First-principles data

With r2SCAN meta-GGA, we obtain for V2Rh3Pt3 [P-6m2] a states at the Fermi level per eV per atom of its element (V 3d) of 0.81, a states at the Fermi level per eV per atom of its element (Rh 4d) of 0.91 and a states at the Fermi level per eV per atom of its element (Pt 5d) of 0.65.
Calculations on tetragonal Cd4Te2SeS [I-42m] with r2SCAN+rVV10 yield a mean Bader charge (Cd) of 0.74 e, a mean Bader charge (Te) of -0.61 e, a mean Bader charge (Se) of -0.82 e and a mean Bader charge (S) of -0.93 e.
Calculations on NiZrF6 [Fm-3m] (+1.5% biaxial strain in the (001) plane) with HSE06 hybrid DFT yield a lowest optical phonon at the zone centre (negative if imaginary) of 48.97 cm⁻¹.
With TM, we obtain for La2InCd [P4/mmm] a computed band gap of 0.00 eV.
Calculations on the (221) surface of Sr8Al12SnO24 [Pm-3m] with r2SCAN meta-GGA (remark: may be polar) yield a surface energy of 1.19 J/m².
With r2SCAN+D3(BJ), we obtain for tetragonal RbCsZnO2 [I4mm] a volume of 24.5 Å³ per atom.
With r2SCAN meta-GGA, we obtain for orthorhombic CaPd2In4 [Pnma] a plasma frequency of 4.31 eV, a rms Fermi velocity of 6.19 ×10⁵ m/s, a resistivity times mean free path of 17.5 ×10⁻¹⁶ Ω m², a lowest plasma frequency of 2.94 eV, a highest plasma frequency of 5.79 eV and a resistivity times mean free path along best axis of 10.4 ×10⁻¹⁶ Ω m².
With r2SCAN meta-GGA, we obtain for a neutral niobium-site vacancy in trigonal BNGS [P321] (μ_Nb at the Nb-rich limit) a unrelaxed formation energy of 18.61 eV and a change of net moment of 1 μB.
Calculations on Sr2NBr [R-3m] (at 600 K) with r2SCAN meta-GGA yield a cubic forces at classical thermal displacements percent of harmonic of 24, a four phonon percent of heat carrying phonons scattering of 18 and a tunnelling percent of conductivity of 11.
With BLYP, we obtain for rock-salt lanthanum monosulfide [Fm-3m] a formation energy of -2.19 eV per atom. As measured, LaS (Fm-3m) has a formation enthalpy of -455 kJ/mol (298 K, thermochemical tables).
With r2SCAN meta-GGA, we obtain for orthorhombic KBeMnS3 [Cmcm] a formation energy of -1.18 eV per atom.
With r2SCAN meta-GGA, we obtain for rhombohedral Ga6AlP3Bi4 [R3m] a formation energy of -0.10 eV per atom.
Calculations on monoclinic Ti(SeO3)2 [P2_1/c] with r2SCAN meta-GGA yield an electronic permittivity of 4.40, an ionic permittivity of 22.4, a refractive index of 2.10, a birefringence of 0.236, a reflectance below the gap of 0.125 and an electronic polarisability of 16.1 Å³ per formula unit.
With r2SCAN meta-GGA, we obtain for tetragonal Ti4Ir5In [P4/mmm] a field gradient Vzz (In) of -3.38 ×10²¹ V/m², a field gradient's asymmetry (In) of 0.00, a quadrupole coupling size (In) of 63.0 MHz and a highest NQR line (In) of 10.5 MHz.
Calculations on Al on Zr's site in Cu2ZrTe3 [C2/m] (in the growth that favours it most) with r2SCAN+rVV10 with HSE06 band edges yield a formation energy with Fermi level at valence band top (charge 0) of 0.61 eV and a formation energy with Fermi level at valence band top (charge -1) of 0.63 eV.
With HSE06 hybrid DFT, we obtain for trigonal BaLa2Te3 [P-3m1] a computed band gap with spin-orbit coupling of 0.00 eV.